First-principles data

Formula, Symmetry, Case, experiment, Functional, Result
CoH, "P63/mmc, no. 194", -, -, PBE, D_calc 7.81 g cm⁻³; energy relative to competing phases 50 meV atom⁻¹; cohesive energy (E_coh) 3.60 eV/atom; DOS(E_F) 0.82 per eV per atom
In2CuBr3, "Cmcm, no. 63", -, -, r2SCAN+rVV10, D_calc 5.09 g cm⁻³; energy relative to competing phases 136 meV atom⁻¹; cohesive energy (E_coh) 2.89 eV/atom
body-centered cubic Na, -, biaxially strained by -0.5% in the (110) plane, "unstrained Na (Im-3m): volume = 39.49 Å³/atom (293 K, diffraction)", rVV10, volume 34.6 Å³ per atom
CrLiGeO4, "Cmcm, no. 63", -, -, r2SCAN+U, net spin moment 0.00 μB/atom